First-principles data

rock-salt InP in Fm-3m
functional: DFT (PBE)
directionally averaged linear coefficient of thermal expansion (CTE) at 300 K: 19.72 ×10⁻⁶ K⁻¹
thermodynamic Grüneisen parameter γth at 300 K: 2.319
Cp(300 K): 50.56 J/(mol K)
entropy at 298.15 K: 77.36 J/(mol K)
expt.: InP (F-43m): linear thermal expansion coefficient 4.5 10⁻⁶/K (300 K), Grüneisen parameter 0.6 (high-temperature value, thermal expansion), standard entropy 59.8 J/(mol K) (298 K); InP (cubic, F-43m): heat capacity 45.44 J/(mol K)

Ti2AlC MAX phase in P63/mmc
functional: PBEsol, quasi-harmonic to first order, at constant pressure, with the electrons' part, if any
isobaric heat capacity Cp at 300 K (PBEsol): 79.2 J/(mol K)
expt.: heat capacity 78 J/(mol K) (ceramic, 298 K)

ThCr2Si2-type BaRu2As2 in I4/mmm
functional: PBEsol with the coupling to phonons
linear specific heat coefficient: 4.60 mJ/(mol K²)
expt.: Sommerfeld coefficient 4.9 mJ/(mol K²) (below 8 K, from the heat capacity, on a polycrystal)

Ni2In-type Mg2Sn in P63/mmc
functional: DFT (PBEsol)
lowest q = 0 optical phonon frequency ν_opt (minus sign if imaginary): 30.77 cm⁻¹
directionally averaged linear coefficient of thermal expansion (CTE) at 300 K: 28.29 ×10⁻⁶ K⁻¹
thermodynamic Grüneisen parameter γth at 300 K: 2.227
Cp(300 K): 76.44 J/(mol K)
entropy at 298.15 K: 120.33 J/(mol K)
expt.: Mg2Sn (Fm-3m): linear thermal expansion coefficient 15 10⁻⁶/K (293 K), Grüneisen parameter 1.27 (high-temperature value, thermal expansion), heat capacity 72.5 J/(mol K) (300 K), standard entropy 24.25 cal/(mol K) (298 K)

FeVMoO7 in R3
functional: PET-OMat, quasi-harmonic to first order, at constant pressure (on a structure that the potential relaxed and DFT didn't)
constant-pressure heat capacity at 300 K from a machine-learning potential: 189 J/(mol K)

beta-BeO
functional: PET-OMAD-S (machine-learned potential)
lowest q = 0 optical phonon frequency ν_opt (minus sign if imaginary): 163.2 cm⁻¹
directionally averaged linear coefficient of thermal expansion (CTE) at 300 K: 4.477 ×10⁻⁶ K⁻¹
thermodynamic Grüneisen parameter γth at 300 K: 0.862
Cp(300 K): 26.62 J/(mol K)
entropy at 298.15 K: 15.176 J/(mol K)
expt.: BeO (bromellite, P63mc): Grüneisen parameter 1.27 (298 K); BeO (hexagonal, P63mc): heat capacity 25.02 J/(mol K), standard entropy 3.37 cal/(mol K); BeO (wurtzite, P63mc): linear thermal expansion coefficient 7.5 10⁻⁶/K (ceramic)

CoAl in R-3m
functional: PET-OMAD-S (machine-learned potential)
directionally averaged linear coefficient of thermal expansion (CTE) at 300 K: 9.593 ×10⁻⁶ K⁻¹
thermodynamic Grüneisen parameter γth at 300 K: 1.636
Cp(300 K): 43.46 J/(mol K)
entropy at 298.15 K: 42.36 J/(mol K)
expt.: CoAl (cubic, Pm-3m): standard entropy 54.4 J/(mol K) (298 K)

w-BN in P63mc
functional: PET-OMAD-S (machine-learned potential)
directionally averaged linear coefficient of thermal expansion (CTE) at 300 K: 1.721 ×10⁻⁶ K⁻¹
thermodynamic Grüneisen parameter γth at 300 K: 0.783
Cp(300 K): 17.118 J/(mol K)
entropy at 298.15 K: 7.292 J/(mol K)
expt.: linear thermal expansion coefficient 2.7 10⁻⁶/K (wurtzite, 296 K), heat capacity 16.51 J/(mol K) (w-BN (wurtzite), 300 K); BN (α, hexagonal, P63/mmc): standard entropy 15 J/(mol K)

MgAgBi in F-43m
functional: DFT (PBEsol)
directionally averaged linear coefficient of thermal expansion (CTE) at 300 K: 16.77 ×10⁻⁶ K⁻¹
thermodynamic Grüneisen parameter γth at 300 K: 1.808
Cp(300 K): 75.09 J/(mol K)
entropy at 298.15 K: 130.32 J/(mol K)

Sr2BeN2 in I4/mmm
functional: r2SCAN, harmonic
r2SCAN ratio of the top to the bottom of the first phonon gap (1 if gapless): 1.39
E_ZPE (r2SCAN): 63.5 meV/atom
entropy of lattice vibrations at 298 K at the r2SCAN level: 118.5 J/(mol K)

LaPb3 in Pm-3m
functional: DFT (PBEsol)
directionally averaged linear coefficient of thermal expansion (CTE) at 300 K: 17.38 ×10⁻⁶ K⁻¹
thermodynamic Grüneisen parameter γth at 300 K: 2.016
Cp(300 K): 103.52 J/(mol K)
entropy at 298.15 K: 215.88 J/(mol K)
expt.: linear thermal expansion coefficient 17.7 10⁻⁶/K (298 K, thermal expansion measured between 77 and 900 K)

LiF in Fm-3m
functional: PBEsol, quasi-harmonic to first order, at constant pressure
isobaric heat capacity Cp at 300 K (PBEsol): 43.8 J/(mol K)
expt.: heat capacity 41.6 J/(mol K) (298 K)

AgAl3 in R-3m
functional: DFT (PBEsol)
lowest q = 0 optical phonon frequency ν_opt (minus sign if imaginary): 86.10 cm⁻¹
directionally averaged linear coefficient of thermal expansion (CTE) at 300 K: 18.23 ×10⁻⁶ K⁻¹
thermodynamic Grüneisen parameter γth at 300 K: 2.132
Cp(300 K): 96.92 J/(mol K)
entropy at 298.15 K: 123.24 J/(mol K)

NaNbO2 in P63/mmc
functional: DFT (PBEsol)
entropy at 298.15 K: 65.92 J/(mol K)

ferroelectric LiTaO3 in R3c
functional: r2SCAN, harmonic, at constant volume
harmonic vibrational heat capacity at 298 K calculated with r2SCAN: 94.0 J/(mol K)
expt.: heat capacity 102 J/(mol K) (single crystal)

Ce3Pt3Sb4 in I-43d
functional: r2SCAN, harmonic
entropy of lattice vibrations at 298 K at the r2SCAN level: 433 J/(mol K)
lowest cell-doubling phonon frequency (r2SCAN, negative if imaginary): 45 cm⁻¹
highest Γ-point phonon frequency without LO-TO splitting (r2SCAN): 168 cm⁻¹
first moment of the normalized r2SCAN phonon density of states: 108 cm⁻¹
E_ZPE (r2SCAN): 20.1 meV/atom
wavenumber of the largest imaginary mode at the r²SCAN level (written as negative, 0 if absent): 0 cm⁻¹

BeZnS2 in P-4m2
functional: DFT (PBEsol)
directionally averaged linear coefficient of thermal expansion (CTE) at 300 K: 6.692 ×10⁻⁶ K⁻¹
thermodynamic Grüneisen parameter γth at 300 K: 0.856
Cp(300 K): 82.48 J/(mol K)
entropy at 298.15 K: 88.68 J/(mol K)

half-Heusler NbFeBi
functional: DFT (PBEsol)
lowest q = 0 optical phonon frequency ν_opt (minus sign if imaginary): 181.9 cm⁻¹
orientationally averaged electronic relative permittivity εr,∞: 26.20
directionally averaged linear coefficient of thermal expansion (CTE) at 300 K: 7.640 ×10⁻⁶ K⁻¹
thermodynamic Grüneisen parameter γth at 300 K: 1.762
Cp(300 K): 70.47 J/(mol K)
entropy at 298.15 K: 95.34 J/(mol K)

ordered Rb0.25K0.75H in Pm-3m
functional: DFT (PBEsol)
remark: doubtful
directionally averaged linear coefficient of thermal expansion (CTE) at 300 K: 37.87 ×10⁻⁶ K⁻¹
thermodynamic Grüneisen parameter γth at 300 K: 1.167
Cp(300 K): 39.90 J/(mol K)
entropy at 298.15 K: 54.16 J/(mol K)

MgCoNi2B2 in P6222
functional: a learned potential, quasi-harmonic to first order, at constant pressure, on a structure that the potential relaxed and DFT didn't
constant-pressure heat capacity at 300 K from a machine-learning potential: 121.8 J/(mol K)

zinc-blende AlAs in F-43m
functional: DFT (PBEsol)
directionally averaged linear coefficient of thermal expansion (CTE) at 300 K: 3.906 ×10⁻⁶ K⁻¹
thermodynamic Grüneisen parameter γth at 300 K: 0.530
Cp(300 K): 44.24 J/(mol K)
entropy at 298.15 K: 55.32 J/(mol K)
expt.: linear thermal expansion coefficient 5.2 10⁻⁶/K (300 K), Grüneisen parameter 0.66 (high-temperature value, thermal expansion), heat capacity 43.2 J/(mol K) (300 K, handbook value), standard entropy 60.2 J/(mol K) (cubic, 298 K)

C3H4SeS in P-1
functional: a learned potential, harmonic, on a structure that the potential relaxed and DFT didn't
upper-to-lower edge frequency ratio of the lowest phonon band gap (machine-learning potential, 1 if no gap): 1.34
zero-point energy from a machine-learned potential: 178.9 meV/atom
vibrational entropy at 298 K from a machine-learning potential: 153.0 J/(mol K)

Ru, at 4.5 GPa
functional: DFT (PBEsol)
entropy at 298.15 K: 26.88 J/(mol K)
expt.: Ru (P63/mmc) at ambient pressure: standard entropy 28.5 J/(mol K) (298.15 K, evaluated compilation)

cubic perovskite YRh3B
functional: DFT (PBEsol)
lowest q = 0 optical phonon frequency ν_opt (minus sign if imaginary): 115.3 cm⁻¹
directionally averaged linear coefficient of thermal expansion (CTE) at 300 K: 7.450 ×10⁻⁶ K⁻¹
thermodynamic Grüneisen parameter γth at 300 K: 1.770
Cp(300 K): 111.50 J/(mol K)
entropy at 298.15 K: 144.15 J/(mol K)

Mo2NiAl2B2 in Cmmm
functional: PBEsol, quasi-harmonic to first order, at constant pressure, with the electrons' part, if any
isobaric heat capacity Cp at 300 K (PBEsol): 142.1 J/(mol K)

rock-salt MgSe in Fm-3m
functional: PET-OMAD-S (machine-learned potential)
directionally averaged linear coefficient of thermal expansion (CTE) at 300 K: 19.66 ×10⁻⁶ K⁻¹
thermodynamic Grüneisen parameter γth at 300 K: 1.922
Cp(300 K): 48.74 J/(mol K)
entropy at 298.15 K: 67.28 J/(mol K)
expt.: heat capacity 47.98 J/(mol K) (rock salt, 298 K), standard entropy 62.76 J/(mol K) (rock salt, 298 K)

beta-MgPd3 in Pm-3m
functional: DFT (PBEsol)
lowest q = 0 optical phonon frequency ν_opt (minus sign if imaginary): 140.1 cm⁻¹
directionally averaged linear coefficient of thermal expansion (CTE) at 300 K: 11.94 ×10⁻⁶ K⁻¹
thermodynamic Grüneisen parameter γth at 300 K: 2.023
Cp(300 K): 98.64 J/(mol K)
entropy at 298.15 K: 136.92 J/(mol K)

BaTa2O6 in Fm-3m
functional: PET-MAD, quasi-harmonic to first order, at constant pressure (on a structure that the potential relaxed and DFT didn't)
constant-pressure heat capacity at 300 K from a machine-learning potential: 183.6 J/(mol K)

P8Cl in C2/m
functional: a learned potential, harmonic, at constant volume, on a structure that the potential relaxed and DFT didn't
harmonic phonon heat capacity at 298 K calculated with a machine-learned potential: 187.2 J/(mol K)

LaCo6Ni6B6 in R-3m
functional: a learned potential, quasi-harmonic to first order, at constant pressure, on a structure that the potential relaxed and DFT didn't
constant-pressure heat capacity at 300 K from a machine-learning potential: 391 J/(mol K)

FeB-type ThSi
functional: PBEsol, quasi-harmonic to first order, at constant pressure
isobaric heat capacity Cp at 300 K (PBEsol): 48.2 J/(mol K)

In2GaP2As in I-4m2
functional: DFT (PBEsol)
lowest q = 0 optical phonon frequency ν_opt (minus sign if imaginary): 53.69 cm⁻¹
directionally averaged linear coefficient of thermal expansion (CTE) at 300 K: 4.961 ×10⁻⁶ K⁻¹
thermodynamic Grüneisen parameter γth at 300 K: 0.646
Cp(300 K): 137.46 J/(mol K)
entropy at 298.15 K: 196.80 J/(mol K)